{"compound": "Y6MgNi2", "space_group": "Immm", "method": "DFT-r2SCAN", "Y 4d PDOS at E_F (states/eV/Y atom)": 1.13, "Ni 3d PDOS at E_F (states/eV/Ni atom)": 0.37}
{"compound": "BaMgF4(010) [Cmc21] on Sr2Ta2O7(010) [Cmcm]", "method": "r2SCAN+rVV10 with HSE06 band edges", "E_v(BaMgF4) - E_v(Sr2Ta2O7) [eV]": -2.79, "E_c(BaMgF4) - E_c(Sr2Ta2O7) [eV]": 2.32}
{"compound": "SrAg5In", "space_group": "I-4m2", "method": "DFT-r2SCAN", "mean Bader atomic volume of strontium [Å3]": 18.8, "mean Bader atomic volume of silver [Å3]": 21.5, "mean Bader atomic volume of indium [Å3]": 20.4}
{"compound": "CoCrP2", "space_group": "Pmc21", "method": "v2-sregTM", "density of states N(E) averaged over approximately E_F ± 0.2 eV [states/eV per atom]": 0.319, "spin polarization near the Fermi level [%]": -46.92, "maximum spin magnetic moment on a single atom [Bohr magnetons]": 1.259}
{"compound": "MgSeO3", "space_group": "Pnma", "system": "Mg self-interstitial, growth conditions most conducive to defect formation", "method": "r2SCAN with HSE06 band edges", "remark": "further charges may be stable", "formation energy at the VBM for charge state +2 [eV]": 0.65, "formation energy at the VBM for charge state +1 [eV]": 3.52, "formation energy at the VBM for charge state 0 [eV]": 6.20}
{"compound": "Ti3AuAl2", "space_group": "Cmmm", "method": "DFT-PBEsol", "Debye temperature from elastic constants [K]": 388.8}
{"compound": "Ti10CdIn", "space_group": "C2/m", "method": "DFT (LDA)", "average volume per atom [A^3/atom]": 16.5}
{"compound": "delta3-MoN", "method": "optB88-vdW", "incompressibility [GPa]": 336, "experiment": "bulk modulus 345 GPa (powder, synchrotron X-ray diffraction in a diamond anvil cell)"}
{"compound": "LaRu2PN", "space_group": "Cmcm", "method": "DFT-r2SCAN", "ħω_max [meV]": 88}
{"compound": "Ti3Ta3Ge4", "space_group": "Amm2", "method": "DFT-r2SCAN", "mean Bader atomic volume of titanium [Å3]": 10.7, "mean Bader atomic volume of tantalum [Å3]": 17.7, "mean Bader atomic volume of germanium [Å3]": 19.0}
{"compound": "MnRuBi4", "space_group": "P2/m", "method": "PBEsol+SOC", "remark": "not the ground state", "net magnetic moment μ [μ_B/atom]": 0.39}
{"compound": "ScZr2Zn", "space_group": "Immm", "method": "DFT-r2SCAN", "D(E_F) [per eV per atom]": 0.88}